Simulation summary

In3TeSeS (P3m1) by PBE (remark: doubtful: it includes the strain energy of another functional's geometry) -> E_form -0.40 eV atom⁻¹
NaNCS (R3m) by r2SCAN -> mean atomic volume 19.4 Å³ per atom [expt.: NaNCS (Pnma): volume 19.36 Å³/atom (diffraction)]
wurtzite CdSe, -3% (0001) biaxial strain by PBEsol -> strain perpendicular to the (0001) plane 2.786 %
EuHgPb (P6_3mc) by r2SCAN+rVV10 (remark: the magnetic order is undecided) -> net magnetization 0.00 μ_B/atom
Sr2CuTaO6 (I4/m) by HSE06 -> net magnetization 0.00 μ_B/atom
CsFeMo2O8 (P-3m1) by r2SCAN -> maximum local magnetic moment 3.95 Bohr magnetons, saturation magnetisation μ_0M_s 0.00 T, ferromagnetic stabilization energy relative to the lowest competing magnetic order -4 meV per magnetic atom
CsNb2HO5 (Pna2_1), gap: HSE06, wavelength: 589, thickness: 500 by r2SCAN with independent particles and HSE06's gap -> spread in the absorption edge across light polarizations 0.08 eV, optical absorption coefficient α at 589 nm 0.00 per μm, electronic contribution to the relative permittivity at the independent-particle level 4.43, Abbe's number 16.9
sulvanite-type Cu3TaSe4 by HSE06 -> theoretical minimum direct band gap 3.01 eV
BeZn2Cu3 (P-3m1) by PET-OMAD-S (machine-learned potential) -> G_H 34.63 GPa, Hill Young's modulus E_H 95.45 GPa, ω_max(Γ) of the simulation cell 329.7 cm^-1, ΔH_mix relative to BeCu (Pm-3m) and ZnCu (Pm-3m) 49.58 meV per atom, Poisson's ratio ν_H in the Hill approximation 0.378, polycrystalline P-wave velocity 4.712 km s⁻¹
MgZn2-type ScFe2 by r2SCAN -> maximum local magnetic moment 2.49 Bohr magnetons, saturation magnetisation μ_0M_s 0.91 T, absolute spin polarisation at the Fermi level 50 %, ferromagnetic stabilization energy relative to the lowest competing magnetic order 68 meV per magnetic atom [expt.: net moment 0.967 μB/atom (at 4.2 K, by magnetometry)]
RbF3 (Ibam) by r2SCAN+rVV10 -> mean atomic volume 17.1 Å³ per atom
BeSTe4 (I-4) by MACE-MPA-0 (machine-learned potential) (remark: without LO-TO splitting) -> ω_max(Γ) 417 cm^-1